DFT results

crystal, space group, theory, remark, result, measured
NiS6F2, C2/m, r2SCAN+rVV10, -, computed least direct gap 1.36 eV, -
sodium tetrafluoroantimonate, #14, HSE06, -, computed least direct gap 5.72 eV; computed band gap with spin-orbit coupling 5.54 eV; computed least direct gap with spin-orbit coupling 5.67 eV, -
K₃LaS₆U₂, #12, HSE06, -, computed least direct gap 0.83 eV, -
rubidium tetrachlorozincate, #62, HSE06, -, computed least direct gap 5.98 eV; computed band gap with spin-orbit coupling 5.98 eV, -
chalcopyrite copper gallium diselenide, -, HSE06, -, computed least direct gap 1.36 eV; density 5.45 g/cm³; energy above competing phases -93 meV/atom, "band gap 1.67 eV (chalcopyrite), density 5.56 g/cm³ (chalcopyrite)"
orthorhombic MgGeN2, Pna21, HSE06, -, computed least direct gap 4.14 eV; computed band gap with spin-orbit coupling 4.14 eV, "MgGeN2 (Pna21): band gap 4.28 eV (film, optical transmittance)"
ordered Sn₀.₅Ge₀.₅O₂, #14, HSE06, -, computed least direct gap 3.01 eV; computed band gap with spin-orbit coupling 3.01 eV, -
FSe, #1, r2SCAN+rVV10, -, computed least direct gap 1.50 eV, -
Au₂BiCs₄P, #38, r2SCAN+rVV10, -, computed least direct gap 1.39 eV; computed band gap with spin-orbit coupling 1.01 eV, -
hexagonal Y2O2S, P-3m1, HSE06, -, computed least direct gap 4.40 eV, -
CdCl₄In₂, #55, HSE06, -, computed least direct gap 2.20 eV; computed band gap with spin-orbit coupling 2.18 eV, -
ClMoNa₃O₄, #129, rVV10, -, computed least direct gap 4.16 eV, -
Ag₃S₄Ta, #31, HSE06, -, computed least direct gap 2.63 eV; computed band gap with spin-orbit coupling 2.38 eV; computed least direct gap with spin-orbit coupling 2.59 eV, -
ordered Ba₀.₅Sr₀.₅Cl₂, #166, HSE06, -, computed least direct gap 6.77 eV; computed band gap with spin-orbit coupling 6.71 eV, -
SrTb2S4, Pnma, r2SCAN, 4f levels left out, computed least direct gap 2.16 eV, band gap 2.88 eV (orthorhombic)
As₃Be₂Ge₂P, #5, HSE06, -, computed least direct gap 1.68 eV, -
BiRb₂S₄Tm, #10, r2SCAN+rVV10, 4f levels left out, computed least direct gap 2.62 eV, -
CoCrO₆Te, #163, HSE06, -, computed least direct gap 1.09 eV, -
InAl3Te6, Pm, r2SCAN, -, computed least direct gap 1.14 eV; computed band gap with spin-orbit coupling 1.08 eV, -
Cl₈Li₅V, #65, HSE06, -, computed least direct gap 3.08 eV, -
KLaSe4, P4/nbm, HSE06, -, computed least direct gap 2.25 eV; computed band gap with spin-orbit coupling 1.56 eV, -
BiCl₈TlZn₂, #148, HSE06, -, computed least direct gap 4.47 eV; computed band gap with spin-orbit coupling 3.44 eV; computed least direct gap with spin-orbit coupling 3.50 eV, -
Be₂F₈K₂Yb, #166, HSE06, -, computed least direct gap 3.32 eV, -
C₁₁H₂₃FeN₂SSi₂, #2, HSE06, -, computed least direct gap 3.25 eV, -